First-principles data

compound	symmetry	case	theory	remark	result	experiment
O₆ScY₃	#206	holes in the valence band	r2SCAN+SOC	The holes are so heavy that they may hop rather than move in bands, which the calculation assumes	maximum S²σ/τ at 300 K 13 ×10¹⁰ W/(m K² s); maximum S²σ/τ at 600 K 15 ×10¹⁰ W/(m K² s); maximum S²σ/τ at 900 K 16 ×10¹⁰ W/(m K² s)	-
crystalline IrTa in contact with hafnium silicate	-	-	r2SCAN with HSE06 band edges	a learned potential made the glass; doubtful	p-type barrier height 4.164 eV	-
B₂FeO₄	#2	-	r2SCAN+U	-	energy above the convex hull 17 meV atom⁻¹; volumetric mass density 4.14 g/cm3	-
Bi₂O₇Si₂	#227	-	MACE-MPA-0 (machine-learned potential)	-	minimum optical phonon frequency ω_min at the Γ point (imaginary modes negative) -61.85 cm-1	-
PbTe	#63	-	r2SCAN+rVV10	-	computed E_gap 0.85 eV	PbTe (rock salt, Fm-3m): band gap 0.19 eV (4 K, earlier experiment)
CuF₈InNa₂	#2	-	r²SCAN	-	zz component of the Na electric-field-gradient tensor in its principal axis system 0.39 ×10²¹ V/m²; EFG asymmetry parameter η at the Na site 0.80; modulus of the sodium nuclear quadrupole coupling e²Qq/h 0.980 MHz; max. NQR freq. (Na) 0.540 MHz; zz component of the Cu electric-field-gradient tensor in its principal axis system -25.5 ×10²¹ V/m²; EFG asymmetry parameter η at the Cu site 0.05	-
Al4TiO8	C2/m	at 600 K	r²SCAN	-	wavenumber below which vibrational modes carry 50% of the heat current 143 cm-1; wavenumber below which vibrational modes carry 90% of the heat current 394 cm-1	-
GaRh₄Sn₃Sr₂	#115	-	r²SCAN	-	interband ε2 at 0.5 eV 90; interband ε2 at 0.75 eV 54; interband ε2 at 1 eV 33; interband ε2 at 1.25 eV 27; interband ε2 at 1.5 eV 19; interband ε2 at 2 eV 13	-